GGA-PBEsol gives ordered Al0.25Ga0.75P in No. 215 a D_calc of 3.702 g cm⁻³, a mean NN distance of 2.358 Å, a lattice parameter a of 5.446 Å, a mean bond length at the Ga site for 4-fold coordination of 2.357 Å and a mean bond length at the Al site for 4-fold coordination of 2.361 Å. Measurements on TiO2 (rutile, P42/mnm) find a static permittivity of 85 (ceramic, 99.5% TiO2). GGA-PBEsol gives TiO2-II in No. 60 a static dielectric constant ε0 of 65.9. GGA-PBE gives ScPdGe in No. 189 a D_calc of 7.12 g cm⁻³, a ΔE vs. competing phases of -63 meV per atom, a cohesive energy (E_coh) of 4.79 eV/atom and a DOS(EF) of 0.63 per eV per atom. r2SCAN meta-GGA gives K3Gd2Ir2O8 in No. 3 a total magnetic moment per atom of 0.87 μB/atom. As measured, FeP4 (C2221) has a density of 4.22 g/cm³ (orthorhombic high-pressure (p), 298 K, X-ray density). r2SCAN meta-GGA predicts that high-pressure orthorhombic FeP4 has a D_calc of 4.24 g cm⁻³, a ΔE vs. competing phases of 27 meV per atom and a cohesive energy (E_coh) of 3.97 eV/atom. r2SCAN meta-GGA gives K2Fe3S4 in Ibam a calculated Eg (direct) of 0.55 eV. r2SCAN meta-GGA predicts that La2MgO4 in No. 139 has a high-frequency dielectric constant of 4.52, a min. optical phonon freq. (Γ point) of 69 cm-1 and a maximum zone-center phonon frequency with LO-TO splitting of 743 cm-1. r2SCAN meta-GGA predicts that CuH in P63mc has a total magnetic moment per atom of 0.00 μB/atom. GGA-PBE gives TiTaAg2 in P-6m2 (on the lattice of TiTaCu2) (remark: doubtful) an average Fermi velocity of 2.776 10⁵ m/s. GGA-PBEsol predicts that Al2Sn in No. 225 (remark: doubtful) has a N(E) within ~0.2 eV of EF of 0.269 states/eV per atom. Measurements on unstrained AlAs (F-43m) find a band gap of 2.2 eV (298 K). PBE0 gives AlAs (-0.5% strain applied along the [001] axis) a calculated energy gap of 2.76 eV. DFT-LDA gives Cr3GaN in No. 115 a 1/α at 30.4 nm (TDDFT) of 29.8 nm, a 1/α at 58.4 nm (TDDFT) of 13.3 nm, a TDDFT reflectance at 30.4 nm of 0.22 % and a TDDFT reflectance at 58.4 nm of 8.6 %. r2SCAN meta-GGA gives CuRe2O8 in No. 12 a D_calc of 5.41 g cm⁻³, a ΔE vs. competing phases of -67 meV per atom and a cohesive energy (E_coh) of 5.34 eV/atom. r2SCAN meta-GGA predicts that hcp Re in No. 194 (biaxially strained by +1.2% in the (0001) plane) (remark: doubtful) has an average Fermi velocity of 4.839 10⁵ m/s. r2SCAN meta-GGA predicts that NaPdSn in No. 121 has a mean atomic volume of 23.9 Å3/atom. In the lab, MoTe2 (P63/mmc) shows a density of 7.7 g/cm³ (hexagonal, 298 K) and a cohesive energy of 4.05 eV per atom (heats of formation). r2SCAN meta-GGA predicts that alpha-MoTe2 has a D_calc of 7.20 g cm⁻³, a ΔE vs. competing phases of -68 meV per atom and a cohesive energy (E_coh) of 3.69 eV/atom. r2SCAN+rVV10 predicts that 1T-Nb2CS2 (along: 0 0 1) has an ideal tensile strength of 1.9 GPa and a tensile strain at maximum stress of 8 %. Experiment gives BeTe (F-43m) a smallest direct gap of 4.1 eV (zinc blende, 300 K, optical reflection). GW (G₀W₀@PBE) predicts that B3 BeTe has a calculated lowest direct band-gap energy E_dir of 4.714 eV. r2SCAN meta-GGA predicts that SrZnBiH in No. 156 has a D_calc of 6.69 g cm⁻³, a ΔE vs. competing phases of -59 meV per atom and a cohesive energy (E_coh) of 2.60 eV/atom. r2SCAN+rVV10 predicts that LiBaBi in No. 194 has a mean atomic volume of 33.0 Å3/atom. Experiment gives SiC (F-43m) a hole mass of 0.45 m_e (3C). PBEsol+D3(BJ) predicts that 3C-SiC in No. 216 has a hole effective mass (harmonic mean over directions) of 0.502 m₀. r2SCAN+rVV10 gives Cu3O4 in No. 223 a ΔEf of -0.56 eV/atom. Experiment gives KTaO3 (cubic perovskite, Pm-3m) a density of 7.012 g/cm³. r2SCAN meta-GGA predicts that KTaO3 in R-3 has a D_calc of 5.85 g cm⁻³, a ΔE vs. competing phases of 49 meV per atom and a cohesive energy (E_coh) of 6.34 eV/atom. HSE06 hybrid DFT gives trirutile Li2GeF6 a calculated Eg (direct) of 8.86 eV. Experiment gives AlN (P63mc) at ambient pressure a C44 of 124.6 GPa (single crystal, 300 K), a Poisson's ratio of 0.25 (ceramic, hot-pressed), a longitudinal speed of sound of 10570 m/s, a transverse speed of sound of 6280 m/s (ceramic) and a Debye temperature of 1150 K (298 K). PET-OMAD-S (machine-learned potential) predicts that AlN (under 5 GPa pressure) has a second-order elastic constant C44 of 106.3 GPa, a ν (Hill average) of 0.267, an isotropic aggregate VP of 10.62 km s⁻¹, a polycrystalline shear wave velocity of 5.986 km s⁻¹ and a Debye temperature ΘD from the average sound velocity of 913.8 K. In the lab, unstrained BN (F-43m) shows a volume of 5.91 Å³/atom (diffraction). vdW-DF-cx gives BN in Fmm2 (-0.5% biaxial strain in the (010) plane) a mean atomic volume of 8.6 Å3/atom. r2SCAN meta-GGA predicts that La2OsRhGe2(001) in No. 115 has a work function of 2.03 eV. r2SCAN meta-GGA gives Fe3Se5S in No. 10 a D_calc of 6.86 g cm⁻³ and a cohesive energy (E_coh) of 3.60 eV/atom. r2SCAN meta-GGA gives a 2D form of TiPS3 in No. 148 (3L) (remark: doubtful: it includes the strain energy of another functional's geometry) an energy of cleavage of -0.05 J/m². r2SCAN meta-GGA gives CaCuOBr in R-3m a D_calc of 3.90 g cm⁻³, a ΔE vs. competing phases of 136 meV per atom and a cohesive energy (E_coh) of 4.30 eV/atom. In experiments on unstrained Cu2ZnGeS4 (stannite, I-42m), the band gap is 2.25 eV (300 K, direct). B3LYP predicts that Cu2ZnGeS4 in No. 121 (cell parameters taken from Cu2ZnGeSe4) has a calculated energy gap of 1.07 eV. r2SCAN+U predicts that Sr4FeO5 in No. 31 has a D_calc of 5.02 g cm⁻³ and a ΔE vs. competing phases of 40 meV per atom.